Within r2SCAN+U+rVV10, WCl4 (space group P-1) is found to have a density of 4.37 g/cm³. When WCl4 (C2/m) is measured, the density is 4.624 g/cm³ (298 K).
Within DFT (r2SCAN), ThMnNi4 intermetallic (space group P-62m, #189) is found to have an energy of formation of -0.31 eV/atom.
PrRhC2 (praseodymium rhodium carbide) (space group Amm2, #38) was studied in DFT (r2SCAN), where its volume equals 14.7 Å³/atom.
KF (space group Fm-3m) (+1% biaxial strain in the (001) plane) was studied in DFT-PBEsol, where its lowest optical phonon at the zone centre (negative if imaginary) equals 167.1 cm⁻¹.
Within DFT-PBE, cubic Laves phase Ir2Lu is found to have a net moment of 0.00 μB/atom.
F3IrO (space group Cc, #9) was studied in DFT (r2SCAN), where its spin polarisation of a current along its best direction equals 0.0 %, its largest altermagnetic splitting equals 0.00 eV, its mean altermagnetic splitting equals 0.000 eV and its lead of the best altermagnetic order over the best other equals -0.7 meV per magnetic atom.
Within DFT (r2SCAN), Ti5Sn3S (space group P63/mcm) is found to have a phonon-limited resistivity at 300 K along the best direction in r2SCAN of 46.36 μΩ cm, a ratio of the highest to the lowest resistivity by direction in r2SCAN of 2.13, a phonon-limited resistivity at 77 K by Ziman's formula in r2SCAN of 9.26 μΩ cm, a rise of the phonon-limited resistivity with temperature at 300 K in r2SCAN of 0.377 % per K, a Drude lifetime of the electrons at 300 K in r2SCAN of 12.2 fs and a plasma energy in r2SCAN of 2.37 eV.
AlH3 (space group R-3c) (at 20 GPa) was studied in PBE0, where its calculated smallest direct gap equals 5.855 eV. When AlH3 (R-3c) at ambient pressure is measured, the optical gap is 3.72 eV (powder, UV-vis diffuse reflectance absorption edge).